Formula	Space group	System	observed	Method	Bulk modulus B [GPa]
bismuth sulfide	R3̄m	-	Bi2S3 (Pnma): bulk modulus 38.9 GPa (powder, pressure-volume equation of state)	r2SCAN+rVV10	35
MgZn₁₁Al	C2/m	-	-	DFT (r2SCAN)	83
Co₇Ni	Fm3̄m	-	-	DFT (r2SCAN)	211
Hf₃Ti₃CoAs₂	P6̄2m	-	-	DFT (r2SCAN)	151
Sc₅Os₂In₄	Pbam	-	-	r2SCAN+rVV10	95
Sr₅As₂P₆	C2/m	-	-	r2SCAN+rVV10	50
La4Al3	P6/mmm	-	-	DFT (r2SCAN)	46
Sr4LaTe5	I4/mmm	-	-	r2SCAN+rVV10	41
Yb₅Pt₃	P6₃/mcm	-	-	DFT (r2SCAN)	68
CrPd₉Au₂	I4/mmm	I4/mmm configuration, 67% heteroatomic pairs	-	MACE-MPA-0 (machine-learned potential)	144
Ba₂PtZrO₆	Fm3̄m	-	-	DFT (r2SCAN)	174
Ba₄SnP	P4/mmm	-	-	DFT (r2SCAN)	26
Sr₃IrO₆	P1	-	-	DFT (r2SCAN)	102
Y3IrO	Cmcm	-	-	DFT (r2SCAN)	103
TaNb₅C₆	C2/m	-	-	DFT (r2SCAN)	316
BaLaZnNbO₆	P1	-	-	DFT-PBEsol	145